Simulation summary

FeGe₂ (iron digermanide) (#225), double counting: fixed, kelvin: 600 | PBEsol+DMFT at 600 K with a fixed double counting, paramagnetic | DMFT gap in the paramagnetic phase 0.0 eV | correlation-induced mass enhancement calculated with DMFT 1.9 | linear specific-heat coefficient γ (DMFT, per f.u.) 14.8 mJ/(mol K²) | maximum single-axis long-lived local moment of the paramagnetic phase from DMFT 0.9 Bohr magnetons | largest unscreened (instantaneous) local moment along one axis within DMFT 1.89 Bohr magnetons; vs lab value: FeGe2 (I4/mcm): band gap 0 eV (metallic, no gap)
NiPO₄ (nickel(III) phosphate) (#15), double counting: following, kelvin: 600 | PBEsol+DMFT at 600 K with no U on the anions, paramagnetic | DMFT gap in the paramagnetic phase 0.0 eV | maximum single-axis long-lived local moment of the paramagnetic phase from DMFT 1.0 Bohr magnetons | largest unscreened (instantaneous) local moment along one axis within DMFT 1.44 Bohr magnetons
MnGe(BO₃)₂ (#148), double counting: following, kelvin: 600 | PBEsol+DMFT at 600 K with no U on the anions, paramagnetic | DMFT gap in the paramagnetic phase 3.4 eV | maximum single-axis long-lived local moment of the paramagnetic phase from DMFT 4.8 Bohr magnetons | largest unscreened (instantaneous) local moment along one axis within DMFT 4.86 Bohr magnetons
Fe(OH)Cl₂·H₂O (#1), double counting: following, kelvin: 600 | PBEsol+DMFT at 600 K, paramagnetic | DMFT gap in the paramagnetic phase 4.1 eV | maximum single-axis long-lived local moment of the paramagnetic phase from DMFT 4.7 Bohr magnetons | largest unscreened (instantaneous) local moment along one axis within DMFT 4.75 Bohr magnetons
Co6NiRhH2 (Fm-3m), double counting: fixed, kelvin: 600 | PBEsol+DMFT at 600 K with a fixed double counting, paramagnetic | DMFT gap in the paramagnetic phase 0.0 eV | correlation-induced mass enhancement calculated with DMFT 2.1 | linear specific-heat coefficient γ (DMFT, per f.u.) 131.7 mJ/(mol K²) | maximum single-axis long-lived local moment of the paramagnetic phase from DMFT 0.7 Bohr magnetons | largest unscreened (instantaneous) local moment along one axis within DMFT 1.59 Bohr magnetons
Co₆PdPt (#225), double counting: fixed, kelvin: 600 | PBEsol+DMFT at 600 K with a fixed double counting, paramagnetic | DMFT gap in the paramagnetic phase 0.0 eV | correlation-induced mass enhancement calculated with DMFT 2.7 | linear specific-heat coefficient γ (DMFT, per f.u.) 151.1 mJ/(mol K²) | maximum single-axis long-lived local moment of the paramagnetic phase from DMFT 1.1 Bohr magnetons | largest unscreened (instantaneous) local moment along one axis within DMFT 1.73 Bohr magnetons
Li₂AlCrO₄ (#166), double counting: following, kelvin: 600 | PBEsol+DMFT at 600 K, paramagnetic | DMFT gap in the paramagnetic phase 2.3 eV | maximum single-axis long-lived local moment of the paramagnetic phase from DMFT 2.9 Bohr magnetons | largest unscreened (instantaneous) local moment along one axis within DMFT 3.02 Bohr magnetons
spinel CoCr2O4 (Fd-3m), u: 7.8, double counting: following, kelvin: 600 | PBEsol+DMFT at 600 K with U = 7.8 eV, paramagnetic | DMFT gap in the paramagnetic phase 3.1 eV | maximum single-axis long-lived local moment of the paramagnetic phase from DMFT 2.9 Bohr magnetons | largest unscreened (instantaneous) local moment along one axis within DMFT 3.07 Bohr magnetons; vs lab value: CoCr2O4 (Fd-3m): band gap 2.5 eV (single crystal, 10 K, optical conductivity onset from reflectivity)
Ti₂Co₃Si (#194) | PBEsol+DMFT at 600 K with a fixed double counting, paramagnetic | DMFT gap in the paramagnetic phase 0.0 eV | correlation-induced mass enhancement calculated with DMFT 1.3 | linear specific-heat coefficient γ (DMFT, per f.u.) 16.9 mJ/(mol K²) | largest unscreened (instantaneous) local moment along one axis within DMFT 1.62 Bohr magnetons | maximum single-axis long-lived local moment of the paramagnetic phase from DMFT 0.1 Bohr magnetons
BaPbMnO₄ (#107), double counting: following, kelvin: 600 | PBEsol+DMFT at 600 K, paramagnetic | DMFT gap in the paramagnetic phase 0.7 eV | maximum single-axis long-lived local moment of the paramagnetic phase from DMFT 2.9 Bohr magnetons | largest unscreened (instantaneous) local moment along one axis within DMFT 3.13 Bohr magnetons
Mg7Ni2O10 (P4/mmm), double counting: following, kelvin: 600 | PBEsol+DMFT at 600 K, paramagnetic | DMFT gap in the paramagnetic phase 0.0 eV | correlation-induced mass enhancement calculated with DMFT 3.0 | linear specific-heat coefficient γ (DMFT, per f.u.) 57.3 mJ/(mol K²) | maximum single-axis long-lived local moment of the paramagnetic phase from DMFT 1.2 Bohr magnetons | largest unscreened (instantaneous) local moment along one axis within DMFT 1.66 Bohr magnetons
Fe₂O₃ (diiron trioxide) (#12), double counting: following, kelvin: 600 | PBEsol+DMFT at 600 K, paramagnetic | DMFT gap in the paramagnetic phase 3.8 eV | maximum single-axis long-lived local moment of the paramagnetic phase from DMFT 4.7 Bohr magnetons | largest unscreened (instantaneous) local moment along one axis within DMFT 4.75 Bohr magnetons; vs lab value: Fe2O3 (α, R-3c): band gap 2.2 eV (pure)
scacchite (MnCl2) (R-3m), u: 5.8, double counting: following, kelvin: 600 | PBEsol+DMFT at 600 K with U = 5.8 eV, paramagnetic | DMFT gap in the paramagnetic phase 5.2 eV | maximum single-axis long-lived local moment of the paramagnetic phase from DMFT 4.9 Bohr magnetons | largest unscreened (instantaneous) local moment along one axis within DMFT 4.88 Bohr magnetons
B2 iron rhodium (#221), double counting: fixed, kelvin: 600 | PBEsol+DMFT at 600 K with a fixed double counting, paramagnetic | DMFT gap in the paramagnetic phase 0.0 eV | maximum single-axis long-lived local moment of the paramagnetic phase from DMFT 2.8 Bohr magnetons | largest unscreened (instantaneous) local moment along one axis within DMFT 2.98 Bohr magnetons
Co₃Ni₂Rh (#189), j: 0.2, double counting: fixed, kelvin: 600 | PBEsol+DMFT at 600 K with J = 0.2 eV and a fixed double counting, paramagnetic | DMFT gap in the paramagnetic phase 0.0 eV | correlation-induced mass enhancement calculated with DMFT 1.6 | linear specific-heat coefficient γ (DMFT, per f.u.) 80.1 mJ/(mol K²) | maximum single-axis long-lived local moment of the paramagnetic phase from DMFT 0.4 Bohr magnetons | largest unscreened (instantaneous) local moment along one axis within DMFT 1.39 Bohr magnetons
K₂Cr₃SbO₈ (#12), double counting: following, kelvin: 600 | PBEsol+DMFT at 600 K, paramagnetic | DMFT gap in the paramagnetic phase 2.5 eV | maximum single-axis long-lived local moment of the paramagnetic phase from DMFT 2.9 Bohr magnetons | largest unscreened (instantaneous) local moment along one axis within DMFT 3.07 Bohr magnetons
CoNi₂In₃ (#65), double counting: fixed, kelvin: 600 | PBEsol+DMFT at 600 K with a fixed double counting, paramagnetic | DMFT gap in the paramagnetic phase 0.0 eV | correlation-induced mass enhancement calculated with DMFT 1.7 | linear specific-heat coefficient γ (DMFT, per f.u.) 20.5 mJ/(mol K²) | maximum single-axis long-lived local moment of the paramagnetic phase from DMFT 0.7 Bohr magnetons | largest unscreened (instantaneous) local moment along one axis within DMFT 1.53 Bohr magnetons
Ag₂MnGaTe₄ (#82), double counting: fixed, kelvin: 600 | PBEsol+DMFT at 600 K with a fixed double counting, paramagnetic | DMFT gap in the paramagnetic phase 0.0 eV | maximum single-axis long-lived local moment of the paramagnetic phase from DMFT 4.2 Bohr magnetons | largest unscreened (instantaneous) local moment along one axis within DMFT 4.25 Bohr magnetons
CaYRh₄Ge₄ (#123) | PBEsol+DMFT at 600 K with a fixed double counting, paramagnetic | DMFT gap in the paramagnetic phase 0.0 eV | correlation-induced mass enhancement calculated with DMFT 1.1 | linear specific-heat coefficient γ (DMFT, per f.u.) 10.3 mJ/(mol K²) | largest unscreened (instantaneous) local moment along one axis within DMFT 1.17 Bohr magnetons | maximum single-axis long-lived local moment of the paramagnetic phase from DMFT 0.0 Bohr magnetons
Co3PdN (Pm-3m), double counting: fixed, kelvin: 600 | PBEsol+DMFT at 600 K with a fixed double counting, paramagnetic | DMFT gap in the paramagnetic phase 0.0 eV | correlation-induced mass enhancement calculated with DMFT 2.8 | linear specific-heat coefficient γ (DMFT, per f.u.) 110.2 mJ/(mol K²) | maximum single-axis long-lived local moment of the paramagnetic phase from DMFT 1.0 Bohr magnetons | largest unscreened (instantaneous) local moment along one axis within DMFT 1.69 Bohr magnetons
LiCo₂Ge (#225), double counting: fixed, kelvin: 600 | PBEsol+DMFT at 600 K with a fixed double counting, paramagnetic | DMFT gap in the paramagnetic phase 0.0 eV | correlation-induced mass enhancement calculated with DMFT 1.5 | linear specific-heat coefficient γ (DMFT, per f.u.) 5.7 mJ/(mol K²) | maximum single-axis long-lived local moment of the paramagnetic phase from DMFT 0.2 Bohr magnetons | largest unscreened (instantaneous) local moment along one axis within DMFT 1.37 Bohr magnetons
rhombohedral perovskite LaCuO₃, double counting: following, kelvin: 600 | PBEsol+DMFT at 600 K, paramagnetic | DMFT gap in the paramagnetic phase 0.0 eV | correlation-induced mass enhancement calculated with DMFT 1.3 | linear specific-heat coefficient γ (DMFT, per f.u.) 3.6 mJ/(mol K²) | maximum single-axis long-lived local moment of the paramagnetic phase from DMFT 0.1 Bohr magnetons | largest unscreened (instantaneous) local moment along one axis within DMFT 0.94 Bohr magnetons
Ni13In9 (C2/m) | PBEsol+DMFT at 600 K with a fixed double counting, paramagnetic | DMFT gap in the paramagnetic phase 0.0 eV | correlation-induced mass enhancement calculated with DMFT 1.4 | linear specific-heat coefficient γ (DMFT, per f.u.) 37.6 mJ/(mol K²) | largest unscreened (instantaneous) local moment along one axis within DMFT 0.99 Bohr magnetons | maximum single-axis long-lived local moment of the paramagnetic phase from DMFT 0.1 Bohr magnetons
K₃Ni₄Co₂Te₆ (#71), j: 0.44, double counting: fixed, kelvin: 600 | PBEsol+DMFT at 600 K with J = 0.44 eV and a fixed double counting, paramagnetic | DMFT gap in the paramagnetic phase 0.0 eV | correlation-induced mass enhancement calculated with DMFT 1.9 | linear specific-heat coefficient γ (DMFT, per f.u.) 82.4 mJ/(mol K²) | maximum single-axis long-lived local moment of the paramagnetic phase from DMFT 0.8 Bohr magnetons | largest unscreened (instantaneous) local moment along one axis within DMFT 1.52 Bohr magnetons
Cr₄FeGaSi₂ (#140), double counting: fixed, kelvin: 600 | PBEsol+DMFT at 600 K with a fixed double counting, paramagnetic | DMFT gap in the paramagnetic phase 0.0 eV | correlation-induced mass enhancement calculated with DMFT 2.4 | linear specific-heat coefficient γ (DMFT, per f.u.) 105.3 mJ/(mol K²) | maximum single-axis long-lived local moment of the paramagnetic phase from DMFT 1.3 Bohr magnetons | largest unscreened (instantaneous) local moment along one axis within DMFT 2.26 Bohr magnetons
Ca₂VO₄ (#64), double counting: following, kelvin: 600 | PBEsol+DMFT at 600 K, paramagnetic | DMFT gap in the paramagnetic phase 0.0 eV | correlation-induced mass enhancement calculated with DMFT 2.4 | linear specific-heat coefficient γ (DMFT, per f.u.) 32.5 mJ/(mol K²) | maximum single-axis long-lived local moment of the paramagnetic phase from DMFT 0.7 Bohr magnetons | largest unscreened (instantaneous) local moment along one axis within DMFT 1.57 Bohr magnetons
MnFe₂Co₃ (#164), double counting: fixed, kelvin: 1200 | PBEsol+DMFT at 1200 K with a fixed double counting, paramagnetic | DMFT gap in the paramagnetic phase 0.0 eV | maximum single-axis long-lived local moment of the paramagnetic phase from DMFT 3.2 Bohr magnetons | largest unscreened (instantaneous) local moment along one axis within DMFT 3.40 Bohr magnetons
Ni4Zn (I4/m), u: 6.7, double counting: fixed, kelvin: 600 | PBEsol+DMFT at 600 K with U = 6.7 eV and a fixed double counting, paramagnetic | DMFT gap in the paramagnetic phase 0.0 eV | correlation-induced mass enhancement calculated with DMFT 1.7 | linear specific-heat coefficient γ (DMFT, per f.u.) 47.2 mJ/(mol K²) | maximum single-axis long-lived local moment of the paramagnetic phase from DMFT 0.2 Bohr magnetons | largest unscreened (instantaneous) local moment along one axis within DMFT 1.00 Bohr magnetons
NiPd (#129), u: 4.0, double counting: fixed, kelvin: 600 | PBEsol+DMFT at 600 K with U = 4 eV and a fixed double counting, paramagnetic | DMFT gap in the paramagnetic phase 0.0 eV | correlation-induced mass enhancement calculated with DMFT 1.5 | linear specific-heat coefficient γ (DMFT, per f.u.) 25.1 mJ/(mol K²) | maximum single-axis long-lived local moment of the paramagnetic phase from DMFT 0.4 Bohr magnetons | largest unscreened (instantaneous) local moment along one axis within DMFT 1.09 Bohr magnetons
MgFe₄Al₈ (#139), u: 6.6, double counting: fixed, kelvin: 600 | PBEsol+DMFT at 600 K with U = 6.6 eV and a fixed double counting, paramagnetic | DMFT gap in the paramagnetic phase 0.0 eV | correlation-induced mass enhancement calculated with DMFT 1.5 | linear specific-heat coefficient γ (DMFT, per f.u.) 15.4 mJ/(mol K²) | maximum single-axis long-lived local moment of the paramagnetic phase from DMFT 0.3 Bohr magnetons | largest unscreened (instantaneous) local moment along one axis within DMFT 1.64 Bohr magnetons
Mn₂FeZn (#129), double counting: fixed, kelvin: 600 | PBEsol+DMFT at 600 K with a fixed double counting, paramagnetic | DMFT gap in the paramagnetic phase 0.0 eV | maximum single-axis long-lived local moment of the paramagnetic phase from DMFT 3.3 Bohr magnetons | largest unscreened (instantaneous) local moment along one axis within DMFT 3.55 Bohr magnetons
NaMn₂O₄ (#12), double counting: following, kelvin: 600 | PBEsol+DMFT at 600 K, paramagnetic | DMFT gap in the paramagnetic phase 1.6 eV | maximum single-axis long-lived local moment of the paramagnetic phase from DMFT 4.8 Bohr magnetons | largest unscreened (instantaneous) local moment along one axis within DMFT 4.79 Bohr magnetons